[DFT (r2SCAN)] Zn₃LaAs₃ (Pnma, No. 62): volume per atom = 21 Å^3/atom [experiment: volume 21.41 Å³/atom (296 K, diffraction)]
[r²SCAN+U+rVV10] RhCrBr₆ (C2, No. 5): shortest Rh–Br distance = 2.49 Å, shortest Cr–Br distance = 2.50 Å
[DFT (r2SCAN)] GaZn₅Ca₆ (Cmmm, No. 65): absorptive part of the interband relative permittivity at 0.5 eV = 66, absorptive part of the interband relative permittivity at 0.75 eV = 22, absorptive part of the interband relative permittivity at 1 eV = 11, absorptive part of the interband relative permittivity at 1.25 eV = 7.1, absorptive part of the interband relative permittivity at 1.5 eV = 5.6, absorptive part of the interband relative permittivity at 2 eV = 9.1
[vdW-DF3-opt2] Au₃Ge (Pm3̄m, No. 221): lowest Γ-point phonon frequency excluding acoustic modes (imaginary reported as negative) = 48.39 cm⁻¹
[hybrid DFT (HSE06)] Ni₂Ti₄P₃ (Amm2, No. 38): near-Fermi-level density of states (DOS, window half-width ≈ 0.4 eV) = 0.352 states/eV per atom
[r²SCAN+rVV10] SnHgS (P3m1, No. 156) (remark: has imaginary modes): wavenumber of the most imaginary phonon mode = -19 cm⁻¹, ω_max = 325 cm⁻¹, maximum ωLO(Γ) = 325 cm⁻¹
[DFT (r2SCAN)] Y2B5 (P21/c): absorptive part of the interband relative permittivity at 3 eV = 10, absorptive part of the interband relative permittivity at 5 eV = 7.1
[HSE06 + SOC] GaSb/InAlP (In content 75%) interface on GaAs₀.₃₁₂₅Sb₀.₆₈₇₅(001): conduction band step from the first layer to the second layer = -0.239 eV, valence band step from the second layer to the first layer = 1.12 eV, computed Eg(first layer) = 0.701 eV, computed Eg(second layer) = 1.59 eV
[HISS] Ti₃ZrS₈ (R3̄m, No. 166): volume per atom = 21 Å^3/atom
[DFT (r2SCAN)] AlInMgS₄ (I4̄, No. 82) (remark: signs depend on the cell's orientation): second-order nonlinear coefficient d14 = 8.67 pm/V, second-order nonlinear coefficient d31 = 2.64 pm/V
[r²SCAN+U] K2MoF6 (P-3m1): mh* (ab plane) = 8.6 m₀, effective hole mass along the crystallographic c axis = 14 m₀
[DFT (r2SCAN)] LaCoRh2Ga4 (R-3m): shortest Co–Ga distance = 2.47 Å, shortest Rh–Ga distance = 2.54 Å, shortest La–Ga distance = 3.13 Å
[r²SCAN+rVV10] TlSmS2 (R-3m): specific heat cv at 298 K = 0.226 kJ/(kg K)
[DFT (r2SCAN)] Pd₃Ni₅ (P4/mmm, No. 123): ρλ figure of merit along the worst transport axis = 12.9 ×10⁻¹⁶ Ω m², spin polarization of the current = 40 %
[r²SCAN + SOC] In₂Te₂S (I4₁md, No. 109), hole carriers: (S²σ/τ)_max at T = 300 K = 21 ×10¹⁰ W/(m K² s), (S²σ/τ)_max at T = 600 K = 51 ×10¹⁰ W/(m K² s), (S²σ/τ)_max at T = 900 K = 70 ×10¹⁰ W/(m K² s)
[r²SCAN+rVV10] AlGaCu₂Te₄ (I4̄2m, No. 121), calculated at 300 K: upper cut-off frequency enclosing 50% of the integrated spectral thermal conductivity κ(ω) for 100 nm grains = 52 cm⁻¹, upper cut-off frequency enclosing 90% of the integrated spectral thermal conductivity κ(ω) for 100 nm grains = 104 cm⁻¹
[r²SCAN with HSE06 band edges] PdGe/AlGaAs₂(001) metal-semiconductor junction (remark: this method failed a lab check: a barrier's change between two contacts on one III–V crystal; this method failed a lab check: a barrier's change between two nitrides or other such compounds on Si or Ge): n-type barrier height = 0.95 eV, p-type barrier height = 0.79 eV
[BLYP] MnBaAs (P4/nmm, No. 129), 4.5 GPa (remark: doubtful: it relaxed to a cell whose proportions differ from the given one's by over 8%): magnetization M = 0.7 μB per atom
[r²SCAN+U] Rb2KCrF6 (I4/m): average atomic basin volume of rubidium from Bader analysis = 25.2 Å³, average atomic basin volume of potassium from Bader analysis = 18.0 Å³, average atomic basin volume of chromium from Bader analysis = 7.4 Å³, average atomic basin volume of fluorine from Bader analysis = 15.2 Å³
[DFT (r2SCAN)] InRhCa (Pnma, No. 62): optical dielectric constant (real part, 633 nm) = -8.5, imaginary part of the dielectric constant at a wavelength of 633 nm = 17
[DFT (r2SCAN)] Al₆Ge (R3̄, No. 148): magnetization M = 0.0 μB per atom
[r²SCAN with HSE06 band edges] ScSe/3C-SiC(001) metal-semiconductor junction (remark: this method failed its lab check): n-type barrier height = 0.15 eV, p-type barrier height = 2.07 eV
[HSE06 + SOC] Sc₃YO₆ (Ia3̄, No. 206), electrons in the conduction band: (S²σ/τ)_max at T = 300 K = 4.2 ×10¹⁰ W/(m K² s), (S²σ/τ)_max at T = 600 K = 12 ×10¹⁰ W/(m K² s), (S²σ/τ)_max at T = 900 K = 19 ×10¹⁰ W/(m K² s)
[HSE06 + SOC] Bi2(SeO3)2(SeO4) (C2/c), holes: (S²σ/τ)_max at T = 300 K = 6.1 ×10¹⁰ W/(m K² s), (S²σ/τ)_max at T = 600 K = 6.9 ×10¹⁰ W/(m K² s), (S²σ/τ)_max at T = 900 K = 7.4 ×10¹⁰ W/(m K² s)